Calculated properties

Nb4O5 (P42/nmc), -0.8% biaxial strain in the (110) plane by GGA-PBEsol → volume 11.5 Å³/atom [experiment: unstrained Nb4O5 (P42/nmc): volume 11.83 Å³/atom (diffraction)]
As7 Bi1 S12 (Pm) by rVV10 → volume 23.2 Å³/atom